Computed values

PET-OMat-S (machine-learned potential) gives Ag₃Rh [P-6m2] a stiffness matrix element C44 of 27.19 GPa, a VRH Poisson's ratio of 0.349, an aggregate compressional wave velocity VP of 3.993 km s⁻¹, a S-wave velocity of the polycrystalline material of 1.921 km s⁻¹ and an elastic Debye temperature θD of 251.6 K.
PET-OMAD-S (machine-learned potential) predicts that chalcopyrite ZnGeAs2 [I-42d] has a stiffness matrix element C44 of 47.28 GPa, a VRH Poisson's ratio of 0.263, an aggregate compressional wave velocity VP of 4.636 km s⁻¹, a S-wave velocity of the polycrystalline material of 2.630 km s⁻¹ and an elastic Debye temperature θD of 308.6 K. In the lab, it shows a transverse speed of sound of 2.73 km/s and a Debye temperature of 263 K (from elastic constants).
PET-MAD-S 1.6 (machine-learned potential) gives TiHfCN [P3m1] a stiffness matrix element C44 of 100.3 GPa, a VRH Poisson's ratio of 0.250, an aggregate compressional wave velocity VP of 6.646 km s⁻¹, a S-wave velocity of the polycrystalline material of 3.838 km s⁻¹ and an elastic Debye temperature θD of 571.0 K. When TiHfCN (alloy, Fm-3m) is measured, the Poisson's ratio is 0.21 (sound velocity).
PBEsol predicts that CdZn2O3 [I-4m2] has a stiffness matrix element C44 of 40.47 GPa, a VRH Poisson's ratio of 0.398, an aggregate compressional wave velocity VP of 5.250 km s⁻¹, a S-wave velocity of the polycrystalline material of 2.161 km s⁻¹ and an elastic Debye temperature θD of 308.2 K.
PBEsol predicts that CdHgSSe [P3m1] has a stiffness matrix element C44 of 12.38 GPa, a VRH Poisson's ratio of 0.376, an aggregate compressional wave velocity VP of 3.390 km s⁻¹, a S-wave velocity of the polycrystalline material of 1.509 km s⁻¹ and an elastic Debye temperature θD of 169.3 K.
PET-OMAD-S (machine-learned potential) predicts that Sn₃Se₂Te [P-3m1] has a stiffness matrix element C44 of 42.65 GPa, a VRH Poisson's ratio of 0.286, an aggregate compressional wave velocity VP of 3.473 km s⁻¹, a S-wave velocity of the polycrystalline material of 1.900 km s⁻¹ and an elastic Debye temperature θD of 208.2 K.
PET-OMat-S (machine-learned potential) predicts that KAsS₂ [R-3m] has a stiffness matrix element C44 of 27.47 GPa, a VRH Poisson's ratio of 0.242, an aggregate compressional wave velocity VP of 5.175 km s⁻¹, a S-wave velocity of the polycrystalline material of 3.017 km s⁻¹ and an elastic Debye temperature θD of 347.7 K.
MACE-MPA-0 (machine-learned potential) predicts that Al2PAs [R3m] has a stiffness matrix element C44 of 34.74 GPa, a VRH Poisson's ratio of 0.312, a Vickers hardness HV from an empirical formula of 5.891 GPa, an aggregate compressional wave velocity VP of 6.874 km s⁻¹, a S-wave velocity of the polycrystalline material of 3.591 km s⁻¹ and an elastic Debye temperature θD of 427.3 K.
PBEsol gives NaCl-type sodium bromide (at 4 GPa) a stiffness matrix element C44 of 9.94 GPa, a VRH Poisson's ratio of 0.311, an aggregate compressional wave velocity VP of 4.085 km s⁻¹, a S-wave velocity of the polycrystalline material of 2.140 km s⁻¹ and an elastic Debye temperature θD of 251.8 K. When NaBr (Fm-3m) at ambient pressure is measured, the transverse speed of sound is 1.885 km/s (298 K) and the Debye temperature is 224 K (calorimetric, from low-temperature T^3 dependence). When NaBr (NaCl type, Fm-3m) at ambient pressure is measured, the C44 is 9.9 GPa (single crystal, 298 K). When NaBr (cubic, Fm-3m) at ambient pressure is measured, the Poisson's ratio is 0.26 (polycrystal, 293 K). When NaBr (rock salt, Fm-3m) at ambient pressure is measured, the longitudinal speed of sound is 3.33 km/s (300 K, Hill average of single-crystal elastic constants, ultrasonic pulse).
PET-OMAD-S (machine-learned potential) gives hexagonal vanadium disilicide a stiffness matrix element C44 of 124.7 GPa, a VRH Poisson's ratio of 0.190, an aggregate compressional wave velocity VP of 8.694 km s⁻¹, a S-wave velocity of the polycrystalline material of 5.379 km s⁻¹ and an elastic Debye temperature θD of 762.1 K. In experiments on it, the C44 is 135.7 GPa (experimental value quoted from Chu et al. 1996), the Poisson's ratio is 0.158 (single crystal, Hill average of measured single-crystal elastic constants), the longitudinal speed of sound is 8.757 km/s (ultrasonic), the transverse speed of sound is 5.535 km/s (ultrasonic) and the Debye temperature is 660 K (calorimetric, low-temperature specific heat).
SevenNet-l3i5 (machine-learned potential) predicts that MoNbAlC [P-6m2] has a stiffness matrix element C44 of 76.86 GPa, a VRH Poisson's ratio of 0.320, an aggregate compressional wave velocity VP of 6.056 km s⁻¹, a S-wave velocity of the polycrystalline material of 3.114 km s⁻¹ and an elastic Debye temperature θD of 427.9 K.
r2SCAN predicts that B32 LiZn has a stiffness matrix element C44 of 51.15 GPa, a direction-averaged Drude plasma frequency of 8.070 eV, a product of resistivity and electron mean free path, averaged over directions of 8.500 10⁻¹⁶ Ω m², a VRH Poisson's ratio of 0.236, an aggregate compressional wave velocity VP of 4.545 km s⁻¹ and a S-wave velocity of the polycrystalline material of 2.672 km s⁻¹.